Crystal & Symmetry & System & Theory & Remark & Result & measured \\
\hline
CeBi2MnO6 & R3 & - & r2SCAN+U shifted to the HSE06 gap & - & theoretical optical absorption onset relative to Eg 0.16 eV; direct-transition absorption onset at α = 10 × 10⁴ cm⁻¹ 3.05 eV; direct absorption coefficient at 589 nm 0.00 per μm; ideal PCE at 0.5 μm absorber thickness (direct transitions only) 8.5 % & - \\
Ag6Mo10O33 & P-1, no. 2 & silver-site neodymium, site 2i at 0.16 0.48 0.21, in equilibrium with the phases into which the crystal would decompose & r2SCAN with HSE06 band edges & further charges may be stable & ΔHf (EF = E_VBM + Eg/2) 0.33 eV & - \\
ordered Ga0.2Al0.8As0.6Sb0.4 & R3m, no. 160 & - & PBEsol & - & volume per atom 25 Å³/atom & - \\
MgAu2AgAl2 & P-3m1, no. 164 & (11-20) surface, 9.0 Å film & PBEsol & - & surface energy per unit area 1.0 J/m² & - \\
Mn3CrO8 & P63mc, no. 186 & at 600 K & r2SCAN+U & - & lattice thermal conductivity along the a axis within a single 100 nm grain 6.7 W/m-K; single-grain lattice thermal conductivity κl (b axis, 100 nm grain) 6.7 W/m-K; lattice thermal conductivity along the c axis within a single 100 nm grain 5.5 W/m-K & - \\
Ti6RhZn5 & Immm, no. 71 & - & r2SCAN & - & density of states at the Fermi energy 0.55 per eV per atom & - \\
filled beta-Mn-type Mo3Pd2N & - & - & r2SCAN & - & minimum Mo–N interatomic distance 2.14 Å; closest Pd–Pd contact distance 2.57 Å & - \\
MnFe2Rh & I-4m2, no. 119 & - & r2SCAN & - & magnetic moment 0.6 Bohr magnetons per atom & - \\
Bi2Se3 & C2/m & (100) surface, ending in Se over Bi and Se & r2SCAN+rVV10 & - & direction-averaged surface stress (tensile positive) 0.3 N/m & - \\
Ag6Zn & R-3m, no. 166 & - & r2SCAN & - & orbital-resolved DOS at EF for Ag 4d (eV⁻¹ per Ag atom) 0.039; orbital-resolved DOS at EF for Zn 3d (eV⁻¹ per Zn atom) 0.004 & - \\
Au3NbTe4 & P-43m, no. 215 & - & r2SCAN+rVV10 & - & energy separation ΔE to the next valence band 0.00 eV & - \\
gallium selenide & C2/m, no. 12 & - & r2SCAN+rVV10 & - & theoretical lowest direct bandgap 1.70 eV & GaSe (phase not stated): smallest direct gap 2.11 eV (77 K, at zone centre, electroreflectance) \\
FrBaTaS4 & P21/m, no. 11 & - & r2SCAN+rVV10 shifted to the HSE06 gap & - & direct-transition absorption onset at α = 1 × 10⁴ cm⁻¹ 3.67 eV; theoretical optical absorption onset relative to Eg 0.10 eV; direct-transition absorption onset at α = 10 × 10⁴ cm⁻¹ 4.04 eV; direct absorption coefficient at 589 nm 0.00 per μm; ideal PCE at 0.5 μm absorber thickness (direct transitions only) 0.6 % & - \\
C6H9N5Pd & P-1 & - & rVV10 & doubtful & effective mass of electrons 6.32 mₑ & - \\
ilmenite-type potassium metaantimonate & - & - & HSE06 & - & volume per atom 15 Å³/atom & volume 15.11 Å³/atom (diffraction) \\
NiCuZn2 & P4/mmm & - & r2SCAN & - & rigidity modulus 44.7 GPa; E-modulus 122 GPa; Poisson's ratio ν 0.36; theoretical density 8.73 g/cm3; bulk modulus 149 GPa; universal anisotropic index 7.1 & - \\